Computed values

| compound | space group | case | measured | theory | remark | result |
|---|---|---|---|---|---|---|
| BaSr₂In₂ | P4/mbm, no. 127 | - | - | r²SCAN | - | energy above hull 57 meV/atom; cohesive energy 2.52 eV/atom; states at Fermi level 0.58 per eV per atom; unenhanced Sommerfeld coefficient 6.85 mJ/(mol K²); density 4.83 g/cm³ |
| La₂ScSn₂ | P4/mbm, no. 127 | - | - | r²SCAN | - | energy above hull 44 meV/atom; cohesive energy 4.50 eV/atom; states at Fermi level 0.56 per eV per atom; unenhanced Sommerfeld coefficient 6.60 mJ/(mol K²); density 6.09 g/cm³; formation energy with spin-orbit coupling -0.823 eV/atom |
| YZn₃Ga | I4mm, no. 107 | - | - | r²SCAN | - | energy above hull 6 meV/atom; cohesive energy 2.74 eV/atom; states at Fermi level 0.33 per eV per atom; unenhanced Sommerfeld coefficient 3.85 mJ/(mol K²); density 6.63 g/cm³ |
| Cs₂Zr(IO₃)₆ | R3̄, no. 148 | - | - | r²SCAN | - | vibrational entropy (50 K) 105 J/(mol K); vibrational entropy (100 K) 267 J/(mol K); vibrational entropy (200 K) 529 J/(mol K); vibrational entropy (298 K) 726 J/(mol K); vibrational entropy (600 K) 1134 J/(mol K); vibrational entropy (1000 K) 1461 J/(mol K) |
| MnNbVO6 | Cm | - | - | r2SCAN+U | - | vibrational entropy (50 K) 10.8 J/(mol K); vibrational entropy (100 K) 42.3 J/(mol K); vibrational entropy (200 K) 114.3 J/(mol K); vibrational entropy (298 K) 175.5 J/(mol K); vibrational entropy (600 K) 307.8 J/(mol K); vibrational entropy (1000 K) 415.8 J/(mol K) |
| La₂NiPt₃Ga₄ | P4̄m2, no. 115 | - | - | r²SCAN | - | energy above hull 12 meV/atom; cohesive energy 5.05 eV/atom; states at Fermi level 0.69 per eV per atom; unenhanced Sommerfeld coefficient 16.2 mJ/(mol K²); density 10.43 g/cm³; formation energy with spin-orbit coupling -0.948 eV/atom |
| NiPd14Cu | Amm2 | - | - | r²SCAN | - | energy above hull 26 meV/atom; cohesive energy 4.12 eV/atom; states at Fermi level 1.01 per eV per atom; unenhanced Sommerfeld coefficient 38.1 mJ/(mol K²); density 11.46 g/cm³ |
| Li2IrO4 | C2/m | - | - | r²SCAN | - | energy above hull 57 meV/atom; cohesive energy 4.45 eV/atom; states at Fermi level 0.21 per eV per atom; unenhanced Sommerfeld coefficient 3.43 mJ/(mol K²); density 5.80 g/cm³; formation energy with spin-orbit coupling -1.382 eV/atom |
| orthorhombic magnesium silicon nitride (MgSiN2) | Pna2₁, no. 33 | - | heat capacity = 61.72 J/(mol K) (polycrystal, 300 K, adiabatic calorimetry) | r²SCAN | - | isochoric heat capacity (50 K) 2.4 J/(mol K); isochoric heat capacity (100 K) 13.6 J/(mol K); isochoric heat capacity (200 K) 40.4 J/(mol K); isochoric heat capacity (298 K) 60.0 J/(mol K); isochoric heat capacity (600 K) 85.6 J/(mol K); isochoric heat capacity (1000 K) 94.4 J/(mol K) |
| K₄Y₃MnS₈ | R3̄m, no. 166 | - | - | r2SCAN+rVV10 | - | energy above hull 55 meV/atom; cohesive energy 4.69 eV/atom; states at Fermi level 0.19 per eV per atom; unenhanced Sommerfeld coefficient 7.0 mJ/(mol K²); density 3.12 g/cm³ |
| Ca₂TaIr₃ | P6₃/mmc, no. 194 | - | - | r²SCAN | - | energy above hull 0.0 meV/atom; cohesive energy 6.20 eV/atom; states at Fermi level 0.51 per eV per atom; unenhanced Sommerfeld coefficient 7.14 mJ/(mol K²); density 12.48 g/cm³; formation energy with spin-orbit coupling -0.615 eV/atom |
| Sn₂SbTe | R3m, no. 160 | - | - | r2SCAN+rVV10 | - | energy above hull 84 meV/atom; cohesive energy 3.12 eV/atom; states at Fermi level 0.51 per eV per atom; unenhanced Sommerfeld coefficient 4.80 mJ/(mol K²); density 6.52 g/cm³; formation energy with spin-orbit coupling -0.063 eV/atom |
| Nb₂Ir₂InSb | I4̄2d, no. 122 | - | - | r²SCAN | - | isochoric heat capacity (50 K) 39.0 J/(mol K); isochoric heat capacity (100 K) 95.4 J/(mol K); isochoric heat capacity (200 K) 132.0 J/(mol K); isochoric heat capacity (298 K) 141.6 J/(mol K); isochoric heat capacity (600 K) 147.6 J/(mol K); isochoric heat capacity (1000 K) 148.8 J/(mol K) |
| TaNb₂Si₂ | P4/mbm, no. 127 | - | - | PBEsol+DMFT | - | electronic heat capacity coefficient γ 8.425 mJ/(mol K²) |
| Zr₂PdCu | P4/mmm, no. 123 | -1% [110] uniaxial strain | - | PBEsol+DMFT | - | electronic heat capacity coefficient γ 11.464 mJ/(mol K²) |
| Ba3AgIn | Cmcm | - | - | r2SCAN+rVV10 | - | energy above hull 53 meV/atom; cohesive energy 2.81 eV/atom; states at Fermi level 0.74 per eV per atom; unenhanced Sommerfeld coefficient 8.75 mJ/(mol K²); density 5.09 g/cm³ |
| Be₁₂Sb₄O₂₁ | P1, no. 1 | - | - | a learned potential, harmonic, at constant volume, without any electrons' part, on a structure that the potential relaxed and DFT didn't | - | harmonic heat capacity at 298 K by a learned potential 536 J/(mol K) |
| Pd₅Se | C2/m, no. 12 | - | - | PBEsol+DMFT | - | electronic heat capacity coefficient γ 12.876 mJ/(mol K²) |
| As–Sb–Se glass (14 at.% As, 25 at.% Sb and 61 at.% Se) | - | - | - | r2SCAN+rVV10 | a learned potential made the glass | vibrational entropy at 300 K 5.30 k_B per atom; zero-point energy 23.2 meV/atom |
| ZrRuSi | Pnma, no. 62 | - | - | r²SCAN | - | lowest optical phonon at the zone centre (negative if imaginary) 123.8 cm⁻¹; mean linear thermal expansion coefficient at 300 K 6.146 10⁻⁶/K; mean Grüneisen parameter at 300 K 1.520; heat capacity at constant pressure at 300 K 68.58 J/(mol K); entropy at 298.15 K 82.05 J/(mol K) |
| LiLa₂Te₄ | P2₁/m, no. 11 | - | - | r2SCAN+rVV10 | - | energy above hull 59 meV/atom; cohesive energy 4.44 eV/atom; states at Fermi level 0.10 per eV per atom; unenhanced Sommerfeld coefficient 1.68 mJ/(mol K²); density 6.14 g/cm³; formation energy with spin-orbit coupling -1.567 eV/atom |
| K₃BaNb₄O₁₂ | Im3̄m, no. 229 | - | - | r2SCAN, harmonic | - | ratio of the lowest phonon gap's upper edge to its lower (1 if there is no gap) by r2SCAN 1; zero-point energy by r2SCAN 58.2 meV per atom; vibrational entropy at 298 K by r2SCAN 418 J/(mol K) |
| TiNbNi | Fddd, no. 70 | - | - | r²SCAN | - | energy above hull 32 meV/atom; cohesive energy 5.49 eV/atom; states at Fermi level 0.91 per eV per atom; unenhanced Sommerfeld coefficient 6.48 mJ/(mol K²); density 7.31 g/cm³ |
| AgAu₃Al₂ | C2/m, no. 12 | - | - | r²SCAN | - | energy above hull 72 meV/atom; cohesive energy 3.62 eV/atom; states at Fermi level 0.27 per eV per atom; unenhanced Sommerfeld coefficient 3.84 mJ/(mol K²); density 12.21 g/cm³; formation energy with spin-orbit coupling -0.248 eV/atom |
| Hf₂AuC | R3̄m, no. 166 | - | - | r²SCAN | - | energy above hull 51 meV/atom; cohesive energy 6.73 eV/atom; states at Fermi level 0.47 per eV per atom; unenhanced Sommerfeld coefficient 4.44 mJ/(mol K²); density 14.3 g/cm³; formation energy with spin-orbit coupling -0.804 eV/atom |
| CaAs₂O₆ | P3̄1m, no. 162 | - | - | GGA-PBEsol | - | lowest optical phonon at the zone centre (negative if imaginary) 188.7 cm⁻¹; mean linear thermal expansion coefficient at 300 K 6.804 10⁻⁶/K; mean Grüneisen parameter at 300 K 0.928; heat capacity at constant pressure at 300 K 159.48 J/(mol K); entropy at 298.15 K 142.83 J/(mol K) |
| MnCoAl₁₂ | Amm2, no. 38 | - | - | r²SCAN | - | energy above hull 27 meV/atom; cohesive energy 3.80 eV/atom; states at Fermi level 0.26 per eV per atom; unenhanced Sommerfeld coefficient 8.5 mJ/(mol K²); density 3.50 g/cm³ |
| GeSi₄C₅ | Imm2, no. 44 | - | - | PET-OMAD-S (machine-learned potential) | - | lowest optical phonon at the zone centre (negative if imaginary) 186.7 cm⁻¹; mean linear thermal expansion coefficient at 300 K 2.540 10⁻⁶/K; mean Grüneisen parameter at 300 K 0.701; heat capacity at constant pressure at 300 K 143.7 J/(mol K); entropy at 298.15 K 101.4 J/(mol K) |
| Y₄Ni₂AlGa | P4/mmm, no. 123 | - | - | PBEsol+DMFT | - | electronic heat capacity coefficient γ 16.160 mJ/(mol K²) |
| Mg₇PdIn₂ | C2/c, no. 15 | - | - | r²SCAN | - | energy above hull 26 meV/atom; cohesive energy 2.32 eV/atom; states at Fermi level 0.35 per eV per atom; unenhanced Sommerfeld coefficient 8.2 mJ/(mol K²); density 3.88 g/cm³ |
| Ca₅Pd₆In | Immm, no. 71 | - | - | r²SCAN | - | energy above hull 64 meV/atom; cohesive energy 3.78 eV/atom; states at Fermi level 0.36 per eV per atom; unenhanced Sommerfeld coefficient 10.2 mJ/(mol K²); density 6.37 g/cm³ |
| infinite-layer CaCuO₂ | - | - | - | PBEsol+DMFT | - | electronic heat capacity coefficient γ 3.816 mJ/(mol K²) |